Simulation summary

We ran r2SCAN+rVV10 on Cs2SiTe2S (C2/m) and found that its electron DOS effective mass is 1.5 m₀, its effective density of states in the conduction band at room temperature is 4.7e+19 cm⁻³, its splitting between the lowest and second-lowest conduction bands is 0.22 eV, its effective mass of holes is 1.7 m₀, its hole density-of-states effective mass is 2.4 m₀ and its Nv at room temperature is 9.5e+19 cm⁻³. When tetragonal Li2BaSiSe4 (No. 121) is calculated with r2SCAN+rVV10, the crystal density is 4.14 g cm⁻³, the E_compound − E_competing phases is -17 meV atom⁻¹ and the crystal binding energy relative to isolated atoms is 4.06 eV atom⁻¹. As measured, Li2BaSiSe4 (I-42m) has a density of 4.16 g/cm³ (tetragonal, calculated from X-ray cell). When YInTeO6 (P-31c) is calculated with r2SCAN, the elastic shear modulus is 71.5 GPa, the Young's modulus is 185 GPa, the ν is 0.29, the crystal density is 5.99 g cm⁻³, the bulk modulus is 141 GPa and the universal elastic anisotropy index is 0.52. We ran r2SCAN+U on tetragonal PbCrF4 (No. 140) and found that its onset of opposite-spin states below the top of the valence band is 2.09 eV and its CBM offset between the two spin channels is 0.30 eV. We ran PET-MAD-S 1.6 (machine-learned potential) on beta-copper(I) tetraiodomercurate(II) and found that its volume is 33.1 A^3/atom. As measured, Cu2HgI4 (I-42m) has a volume of 32.45 Å³/atom (diffraction). When tetragonal Rb2TeI4 (No. 139) is calculated with r2SCAN+rVV10, the ΔE_hull is 31 meV atom⁻¹, the crystal binding energy relative to isolated atoms is 2.45 eV atom⁻¹, the crystal density is 4.18 g cm⁻³ and the formation energy with SOC is -1.016 eV atom⁻¹. When orthorhombic BiGaO4 (No. 65) is calculated with r2SCAN, the elastic tensor component C44 is 102 GPa, the elastic tensor component C55 is 63.5 GPa and the elastic tensor component C66 is 37.1 GPa. We ran r2SCAN on monoclinic Ca2AgGa6 (No. 12) and found that its elastic tensor component C46 is -1.8 GPa.